Simulation summary

Task: estimate the PET-OMAD-S (machine-learned potential) result for Li2AuSn (F-43m) (under 4 GPa).
Answer: volume 15.7 Å³/atom
Experimentally, Li2AuSn (F-43m) at ambient pressure has a volume of 16.68 Å³/atom (diffraction).

Task: estimate the perturbation theory (PBEsol) result for TlHoS2 (R-3m) (temperature: 300, carriers: holes, doping: 19).
Answer: electronic permittivity, as AMSET was given it 7.7

Q: What does PBE give for antifluorite lithium selenide (uniaxial strain ∥ [001]: +0.8%)?
A: The hole mass (harmonic mean over directions) is 0.588 m_e, the energy relative to the unstrained cell is 0.206 meV/atom and the uniaxial stress, positive in tension is 0.474 GPa.

Q: What does r2SCAN give for LiSr2AgSb2 (Pmmn)?
A: The electronic permittivity is 10.15, the lowest optical vibration at Γ is 34 cm⁻¹ and the highest vibration at Γ, with the longitudinal shift is 396 cm⁻¹.

Q: What does mBJ give for β-strontium cyanamide (R-3m) (+1.6% biaxial strain parallel to (0001))?
A: The hole mass (harmonic mean over directions) is 1.075 m_e.

Task: estimate the r2SCAN result for Sc2In4O9 (Cm) (remark: doubtful: it includes the strain energy of another functional's geometry).
Answer: energy of mixing from In2O3 and Sc2O3 in the C2/m structure 13.35 meV/atom

Q: What does PBEsol give for Sc4Pd3Pt (Im-3m) (wavelength: 633, thickness: 10)?
A: The mean absorption of a small sphere in water from 400 to 700 nm is 27.9 μm² per μm³, the mean absorption of a small sphere in water from 700 to 1350 nm is 6.6 μm² per μm³ and the mean ε2 of the transitions between bands from 800 to 2500 nm is 13.4.

Task: estimate the r²SCAN+rVV10 result for Ba2MnCd3Sb4 (P3m1).
Answer: electron effective mass 0.14 m_e

Task: estimate the r²SCAN+rVV10 result for CaY2Te3 (P63/mmc).
Answer: formation energy -1.67 eV/atom

Q: What does r²SCAN, harmonic give for NaScS2 (R-3m)?
A: The ratio of the lowest phonon gap's upper edge to its lower (1 if there is no gap) by r2SCAN is 1, the top of the phonon spectrum by r2SCAN is 386 cm⁻¹, the lowest optical phonon at Γ (negative if imaginary) by r2SCAN is 145 cm⁻¹, the mean frequency of Na's vibrations by r2SCAN is 164 cm⁻¹, the root-mean-square displacement of Na along one axis at 298 K by r2SCAN is 0.121 Å and the root-mean-square displacement of Na along one axis at 0 K by r2SCAN is 0.0689 Å.

Task: estimate the r2SCAN result for NiCuBe2 (P4/mmm).
Answer: magnetic moment 0.00 μB/atom

Q: What does r2SCAN give for NaCu2AuO4 (P42/mmc)?
A: The density is 7.84 g/cm³ and the cohesive energy is 3.76 eV/atom.